First-principles data

When Ge2 Ru1 Zr2 (P4/mbm, no. 127) (+1% uniaxial strain along [110]) is calculated with DFT-PBEsol, the atomic volume is 17 Å3/atom.
When In4 Mn1 Rh5 (P4/mmm, no. 123) is calculated with DFT (r2SCAN), the atomic volume is 16 Å3/atom.
When F4 O1 V2 (C2/c, no. 15) is calculated with r²SCAN+U, the atomic volume is 12 Å3/atom.
We ran DFT (r2SCAN) on N2 Nb1 V1 (P6_3/mmc, no. 194) and found that its atomic volume is 10 Å3/atom.
When Cu2 O5 Sr2 (Pbam, no. 55) (-1.2% uniaxial strain along [100]) is calculated with HSEsol, the atomic volume is 12 Å3/atom.
We ran DFT (r2SCAN) on Al1 F6 Li1 Mg1 (P4_2nm, no. 102) and found that its atomic volume is 10 Å3/atom.
When karrooite (magnesium dititanate) is calculated with DFT-PBE, the atomic volume is 12 Å3/atom. In experiments on MgTi2O5 (Cmcm), the volume is 11.37 Å³/atom (diffraction).
We ran DFT (r2SCAN) on cubic antiperovskite Ca3GeO (Pm-3m, no. 221) and found that its atomic volume is 21 Å3/atom. Measurements on it find a volume of 21.14 Å³/atom (diffraction).
When Mo1 O13 P4 (P2_12_12_1, no. 19) is calculated with DFT (r2SCAN), the atomic volume is 13 Å3/atom.
We ran DFT (r2SCAN) on Au3 Ba2 Ge4 Mg1 (P-4m2, no. 115) and found that its atomic volume is 23 Å3/atom.
We ran DFT (r2SCAN) on Zr6PdN (P-1) and found that its atomic volume is 20 Å3/atom.
When zirconium chloride (ZrCl4) (I-42m, no. 121) is calculated with rVV10, the atomic volume is 30 Å3/atom. As measured, ZrCl4 (P2/c) has a volume of 27.82 Å³/atom (diffraction).